DFT results

Q: What does r²SCAN+rVV10 give for hexagonal YGa2(0001) on a monoclinic CuAl(001) substrate?
A: The work of separation (WoS) is 2.92 J/m2, the minimum atom–atom distance between film and substrate is 2.59 Å and the ΔΦ (film relative to the substrate) is -0.57 eV.

Task: estimate the r2SCAN result for NiFe2 in P-3m1, no. 164.
Answer: d(log moment)/d(log volume) 0.55 and bulk modulus −V(∂P/∂V) 177 GPa
Experimentally, NiFe2 (alloy, Fm-3m) has a bulk modulus of 101.6 GPa (298 K, adiabatic).

Q: What does r²SCAN+U+rVV10 give for CrBr2·2H2O in C2/m?
A: The m*_DOS (electrons) is 0.80 m_0, the effective DOS N_c (T = 300 K) is 1.8e+19 cm^-3, the E(next same-spin CB) − E(lowest CB) is 3.35 eV, the E_CBM(opposite spin) − E_CBM is 1.62 eV, the effective mass of holes is 2.3 m_0 and the effective hole mass for density of states calculations is 2.8 m_0.

Task: estimate the r²SCAN + spin-orbit coupling result for mobile holes (h⁺) in NASICON-type AgSn2P3O12 (remark: The holes are so heavy that they may hop rather than move in bands, which the calculation assumes).
Answer: Seebeck coefficient at 600 K and a carrier concentration of 1e+18 cm⁻³ 770 μV/K, Seebeck coefficient at 600 K and a carrier concentration of 1e+19 cm⁻³ 571 μV/K, Seebeck coefficient at 600 K and a carrier concentration of 1e+20 cm⁻³ 373 μV/K and Seebeck coefficient at 600 K and a carrier concentration of 1e+21 cm⁻³ 175 μV/K

Q: What does r²SCAN+rVV10 give for C16H13N3O6S in P-1, no. 2?
A: The N 2p PDOS per atom integrated over occupied states is 3.0, the VBM-referenced center of mass of the occupied N 2p partial DOS is -5.75 eV, the S 3p PDOS per atom integrated over occupied states is 1.4 and the VBM-referenced center of mass of the occupied S 3p partial DOS is -6.81 eV.

Q: What does PBEsol+DMFT at 600 K with a fixed double counting give for MnPtSi2 in P21/m (double counting: fixed, bands: pbesol, kelvin: 600)?
A: The magnetic-ion PDOS normalized to the total DOS at the poorer DMFT gap edge (0 when the gap is absent or determined by a wide band) is 0.00 %.

Task: estimate the r2SCAN result for weberite Pb2Sb2O7 in Ima2, no. 46.
Answer: average Bader volume of Pb 20.9 Å³, average Bader volume of Sb 9.1 Å³ and average Bader volume of O 13.6 Å³

Q: What does r²SCAN + spin-orbit coupling give for AcHTe in P-6m2?
A: The spin-orbit split-off energy is 0.63 eV, the hole-band spin splitting is 21 meV, the spin-splitting coefficient α_VB is 0.13 eV Å and the conduction-band spin splitting is 0.00 meV.